- SiB2Mo5 (I4/mcm, Z = 4, diffraction): unit-cell volume (lab-measured) 399 Å³
- KNiCl3 (2H-BaNiO3 type, P63cm, Z = 6): unit-cell volume (lab-measured) 714 Å³
- Zn3P2 (P42/nmc, 40 atoms per cell, diffraction): unit-cell volume (lab-measured) 744 Å³
- SiNi2 (P63/mmc, Z = 2, diffraction): unit-cell volume (lab-measured) 61 Å³